DFT results

When S4 Te3 Y4 [C2/m, monoclinic] is calculated with r2SCAN+rVV10, the elastic constant (C46) is 11.9 GPa. We ran DFT-r2SCAN on Ga4 Ni2 Ti3 [C2/m, monoclinic] and found that its formation energy is -0.53 eV per atom. When Ag1 Lu1 O2 [P6$_{3}$/mmc, hexagonal] (under +3.38% shear between [0001] and [1$\bar{1}$00]) is calculated with r2SCAN+rVV10, the calculated smallest direct gap is 2.711 eV. We ran DFT-r2SCAN on Al1 Be8 Mn16 Si23 [P4mm, tetragonal] and found that its density is 5.32 g/cm³, its energy above competing phases is 20 meV/atom, its cohesive energy is 4.28 eV/atom and its states at Fermi level is 0.20 per eV per atom. We ran DFT-r2SCAN on a zirconium disilicide contact on O-terminated diamond(110) and found that its interface energy is -3.64 J/m². When Cs1 Cu2 Rb1 Se4 Zr1 [P2, monoclinic] is calculated with r2SCAN+rVV10, the energy above hull is 21 meV/atom, the cohesive energy is 4.11 eV/atom and the density is 5.10 g/cm³. When N3 Ta1 Ti1 V1 [P3, trigonal] is calculated with DFT-r2SCAN, the density of states within about 0.4 eV of the Fermi level is 0.284 states/eV per atom. We ran DFT-HSE06 on Ag1 Nb1 Si2 [P4/nmm, tetragonal] and found that its lowest optical phonon at the zone centre (negative if imaginary) is 15.19 cm⁻¹. We ran r2SCAN+D3(BJ)+SOC on a neutral Si monovacancy (next to 3 Hf and 3 Mo) in C2 Hf3 Mo1 Si2 [P3m1, trigonal] (32-atom supercell, referenced to the pure elements) (remark: doubtful: it includes the strain energy of another functional's geometry) and found that its formation energy is 2.44 eV. We ran DFT-r2SCAN on Ag1 Au8 Ga2 [C2/m, monoclinic] and found that its interband ε2 (0.5 eV) is 133, its interband ε2 (0.75 eV) is 101, its interband ε2 (1 eV) is 59, its interband ε2 (1.25 eV) is 35, its interband ε2 (1.5 eV) is 23 and its interband ε2 (2 eV) is 12. When Li2SiSe3 [Cc] (on the lattice of Li2SiS3) is calculated with DFT-PBEsol (remark: without LO-TO splitting), the highest zone-center phonon is 501 cm⁻¹. When 3C-silicon carbide ((111) biaxial strain, ε = +1%) is calculated with AM05 (remark: without LO-TO splitting), the highest zone-center phonon is 783 cm⁻¹. Measurements on unstrained SiC (3C (zinc blende), F-43m) find a highest zone-centre phonon of 797.5 cm⁻¹ (292 K, FTIR reflectance). When Al4 Cu1 Ni3 (104) [P4/mmm, tetragonal] (non-spin-polarized) is calculated with DFT-r2SCAN, the surface energy is 1.61 J/m². We ran DFT-r2SCAN on Cu2GaAlSe4 [I-4] (at 600 K) and found that its lattice thermal conductivity (a) is 3.0 W/(m K), its lattice thermal conductivity (b) is 3.0 W/(m K) and its lattice thermal conductivity (c) is 3.0 W/(m K). We ran DFT-r2SCAN on Ag1 Ga2 Ni2 [P$\bar{3}$m1, trigonal] and found that its density is 8.348 g/cm³, its mean distance to the nearest neighbour is 2.405 Å, its lattice constant a is 4.177 Å, its lattice constant c is 4.800 Å and its mean distance from the Ni site to its 8 nearest neighbours is 2.506 Å. When Co6NiPt [P-6m2] (double counting: fixed, bands: pbesol, kelvin: 600) is calculated with PBEsol+DMFT at 600 K with a fixed double counting, paramagnetic, the paramagnet's gap by DMFT is 0.0 eV, the mass enhancement by DMFT is 2.29, the electronic heat capacity coefficient γ by DMFT, per formula unit is 145.8 mJ/(mol K²), the paramagnet's largest lasting local moment along one axis by DMFT is 0.92 μB and the largest instantaneous local moment along one axis by DMFT is 1.67 μB.